| compound | space group | system | observed | functional | remark | result |
|---|---|---|---|---|---|---|
| CrGeWO6 | P4_2nm | - | - | DFT (PBE) | - | D_calc 7.16 g/cm3; ΔE vs. competing phases 62 meV per atom; crystal binding energy relative to isolated atoms 5.74 eV per atom |
| MoCuCs2Cl6 | Fm-3m | - | - | hybrid DFT (HSE06) | - | maximum local magnetic moment 2.11 μ_B; magnetization 0.00 T; energy change from FM to the most stable non-FM ordering -3 meV per magnetic atom |
| CdMgC | F-43m | - | - | DFT (r2SCAN) | - | volume per atom 14.7 Å3/atom |
| PrOBr | P4/nmm | - | - | hybrid DFT (HSE06) | 4f levels left out | calculated band gap Eg 5.54 eV |
| Ru2AlSi | P4/mmm | 2 + 2 superlattice | - | DFT (PBEsol) | - | ΔEf -0.72 eV per atom |
| CoVSi | F-43m | - | CoVSi (Pnma): volume 12.23 Å³/atom (293 K, diffraction) | DFT (PBEsol) | - | volume per atom 12.8 Å3/atom |
| Mo2WNb | Fm-3m | - | - | DFT (PBEsol) | - | unit-cell edge length a 6.332 Å; D_calc 12.26 g/cm3; average nearest-neighbor distance ⟨dNN⟩ 2.742 Å |
| L10 PdFe | - | - | - | DFT (r2SCAN) | - | ΔEf -0.12 eV per atom |
| CuLiSb | R-3m | - | - | DFT (r2SCAN) | - | D_calc 5.85 g/cm3; ΔE vs. competing phases 26 meV per atom; crystal binding energy relative to isolated atoms 3.00 eV per atom; DOS(EF) 0.38 per eV per atom |
| Be7Hf | P-6m2 | - | - | DFT (r2SCAN) | - | near-Fermi-level density of states (DOS, window half-width ≈ 0.4 eV) 0.447 states/eV per atom |
| Bi2LuO4Br | P4/mmm | - | - | r2SCAN, with polar phonons by Feynman's polaron | - | electron large-polaron effective mass 0.335 m₀ |
| SnCdK | P6_3/mmc | - | - | r2SCAN+rVV10, from the optical spectrum | - | plasma frequency of the conduction electrons 3.61 eV |
| B1 PbS | - | (001) in-plane biaxial strain of +1.5% | - | DFT (PBEsol) | - | lowest optical phonon frequency at Γ (imaginary shown as negative) 31.60 cm-1 |
| Sr2Mn3P3F | P4/nmm | transition: Néel | - | r2SCAN+rVV10 fit to orders | - | mean-field T_N from exchange constants fitted to magnetic orderings 1661 K; Weiss temperature θ from a fit to spin-configuration energies -2248 K; magnon bandwidth from energy mapping 262 meV; spin-wave speed c from a spin model fitted to the energies of magnetic orderings 70.7 km/s |
| ordered Mg0.5Zn0.5Se | R-3m | - | - | vdW-DF-cx | - | me* 0.22 m₀ |
| TaO5P | P4/nmm | - | - | DFT (PBE) | - | net magnetic moment μ 0.00 μB/atom |
| SnAuLi | F-43m | - | - | DFT (r2SCAN) | - | ΔEf -0.41 eV per atom |
| Nb2LuTl3O8 | P-3m1 | - | - | r2SCAN+rVV10 | - | D_calc 7.51 g/cm3; ΔE vs. competing phases 64 meV per atom; crystal binding energy relative to isolated atoms 5.85 eV per atom |
| Fe8CeSi4 | I4/mmm | - | - | DFT (r2SCAN) | - | D_calc 6.89 g/cm3; crystal binding energy relative to isolated atoms 4.86 eV per atom; DOS(EF) 0.69 per eV per atom |
| Pt2TcLi | P-6m2 | - | - | DFT (r2SCAN) | - | ΔEf -0.25 eV per atom |
| K2Te3 | Pnma | species: H2O, start: crystal | - | r2SCAN+rVV10 | - | exothermicity of the H2O uptake reaction 0.71 eV per molecule; relative mass taken up as H2O in the first step 0.0 % |
| Ta2LuYO8 | P2 | - | - | DFT (PBE) | - | volume per atom 12.5 Å3/atom |
| Cu2ZnSiTe4 | Pmn21 | - | - | DFT (r2SCAN) | - | ε(0) 11.7 |
| Rb2CdSe2O6 | R-3m | - | - | hybrid DFT (HSE06) | - | ε(0) 8.5 |